| compound | space group | case | method | remark | result | lab value |
|---|---|---|---|---|---|---|
| LiFePO4 (lithium iron phosphate) | Pnma, #62 | - | r2SCAN+U | - | average QTAIM charge of Li 0.91 e; average QTAIM charge of Fe 1.54 e; average QTAIM charge of P 3.86 e; average QTAIM charge of O -1.58 e | - |
| Ba2GaHP4O14 | P-1 | electrons | r2SCAN + SOC | - | absolute Seebeck coefficient S(T = 300 K) at doping level N = 1e+18 cm⁻³ -407 μV/K; absolute Seebeck coefficient S(T = 300 K) at doping level N = 1e+19 cm⁻³ -216 μV/K; absolute Seebeck coefficient S(T = 300 K) at doping level N = 1e+20 cm⁻³ -70 μV/K | - |
| MgAgAs-type hafnium nickel tin | - | tin-site antimony (Sb_Sn) | DFT-HSE06 | further charges may be stable | trap level Et − Ev (1+/0) 0.45 eV; trap depth Ec − Et (1+/0) 0.01 eV | - |
| ilmenite-type CaSnO3(10-14)/cubic BP(110) | - | - | r2SCAN+rVV10 | - | ideal work of separation 1.80 J/m^2; shortest nearest-neighbor distance across the interface 1.47 angstrom; interfacial dipole shift -1.37 eV | - |
| In3GaN4 | I-42m | - | r2SCAN+rVV10 | - | crystal density 6.82 g/cm3; energy relative to competing phases 32 meV per atom; cohesion energy 4.03 eV per atom | - |
| Al2BN4Sc | Pm, #6 | - | DFT-r2SCAN | - | highest Gamma-point phonon wavenumber of the calculated cell 1020 cm⁻¹ | - |
| CuHfPdY | F-43m, #216 | - | DFT-HSE06 | - | DOS within ~0.2 eV of EF 0.498 states/eV per atom; mean carrier speed at the Fermi energy 4.515 10⁵ m/s | - |
| alpha-PdSn2 | - | - | PBE0 | - | length of lattice vector a 6.546 angstrom; lattice parameter c 24.266 angstrom | a = 6.491, c = 24.353 Å (diffraction) |
| α-quartz SiO2 | P3221 | Al on Si's site next to S on O's site | DFT-r2SCAN | - | trap level Et − Ev (2+/1+) 0.82 eV; trap level Et − Ev (1+/0) 0.77 eV; trap level Et − Ev (0/1−) 2.20 eV | - |
| MoZn2 | P63/mmc, #194 | - | r2SCAN with the coupling to phonons | - | γ (r2SCAN) 4.92 mJ/(mol K²) | - |
| Tl5Nb2S4Br9 | Immm | - | r2SCAN+rVV10 | - | DOS-weighted average of E − E_VBM over occupied Br 4p states -2.48 eV | - |
| AgAsKRb | Ama2, #40 | - | r2SCAN+rVV10 | - | average QTAIM charge of Rb 0.71 e; average QTAIM charge of K 0.75 e; average QTAIM charge of Ag -0.25 e; average QTAIM charge of As -1.21 e | - |